DFT-r2SCAN gives Ca2 In1 Rh3 (space group R3̄m, no. 166) a unscreened plasma energy of free electrons of 3.90 eV, a least unscreened plasma energy over polarisations of 3.62 eV, a lowest plasmon of 8.47 eV, a plasmonic quality −ε1/ε2 at 633 nm of 0.45, a sunlight absorbed by an opaque piece of 35 % and a daylight through a 10 nm film of 27 %.
DFT-r2SCAN gives the Ba1 Ir1 O2(0 1 0) surface (space group Cmcm, no. 63) (top layer Ba, then 2 O) a surface energy of 0.65 J/m².
r2SCAN with HSE06 band edges gives a B vacancy defect in B4 O7 Pb1 (space group Pmn2₁, no. 31) (4b site (0.25, 0.82, 0.97)) (remark: further charges may be stable) a zero phonon line (electron capture at charge -2) of 3.93 eV, a relaxation energy (electron capture at charge -2) of 1.17 eV, a mean phonon energy (electron capture at charge -2) of 80 meV, a lower bound on the Huang Rhys factor (electron capture at charge -2) of 14.7, a classical barrier to nonradiative capture (electron capture at charge -2) of 1.61 eV and an emission peak if radiative (electron capture at charge -2) of 2.75 eV.
DFT-r2SCAN gives In1 La2 Ni1 (space group P4/mmm, no. 123) a width of hyperbolic range of 0.00 eV and a mean interband ε2 from 800 to 2500 nm of 32.
DFT-r2SCAN gives In1 Nb2 Zr2 (space group P4/nmm, no. 129) a magnetic moment of 0.00 μB per atom.
DFT-r2SCAN gives ZnAs2O4 (space group P42/mbc) (at 300 K) a cubic forces at classical thermal displacements percent of harmonic of 16, a four phonon percent of heat carrying phonons scattering of 19 and a tunnelling percent of conductivity of 13.
DFT-HSE06 gives Pb2SnO4 (space group P42/mbc) a calculated least direct gap of 3.31 eV.
r2SCAN+rVV10 gives Cs1 La1 S4 Si1 (space group P2₁/m, no. 11) a hole mass (along b) of 0.37 m_e and a hole mass (at 2° from a) of 8.0 m_e.
PET-MAD-S 1.6 (machine-learned potential) predicts that Ba4 H1 I1 N2 (space group R3̄m, no. 166) (remark: without LO-TO splitting) has a highest zone-center phonon of 729 cm⁻¹.
r2SCAN+rVV10 predicts that a-Si₀.₉₁Sr₀.₀₉O₀.₄₇₂N₀.₉₅₉ (remark: a learned potential made the glass) has a harmonic heat capacity (100 K) of 0.190 J/(g K), a harmonic heat capacity (150 K) of 0.326 J/(g K), a harmonic heat capacity (200 K) of 0.450 J/(g K), a harmonic heat capacity (250 K) of 0.557 J/(g K), a harmonic heat capacity (300 K) of 0.647 J/(g K) and a harmonic heat capacity (400 K) of 0.783 J/(g K).
DFT-r2SCAN predicts that scheelite-type YVO4 (space group I41/a) has a lattice thermal conductivity along a at 300 K by the Boltzmann equation in r2SCAN of 8.00 W/(m K), a lattice thermal conductivity along b at 300 K by the Boltzmann equation in r2SCAN of 8.00 W/(m K), a lattice thermal conductivity along c at 300 K by the Boltzmann equation in r2SCAN of 6.44 W/(m K), a free path beyond which half of the heat is carried at 300 K by the Boltzmann equation in r2SCAN of 24.9 nm, a mean lattice thermal conductivity with one isotope of each element at 300 K by the Boltzmann equation in r2SCAN of 7.49 W/(m K) and a share of the heat-carrying phonons' scattering that is by four-phonon collisions at 300 K by the Boltzmann equation in r2SCAN of 3.0 %. In experiments on YVO4 (I41/amd), the thermal conductivity is 8.9 W/(m K) (in the basal plane, 295 K, quasi-one-dimensional flash method) and the thermal conductivity is 12.1 W/(m K) (along c, 295 K, quasi-one-dimensional flash method).
r2SCAN+U gives Br5 Ce1 Cs1 Li1 (space group C2/c, no. 15) an energy above hull of 42 meV/atom and a density of 3.54 g/cm³.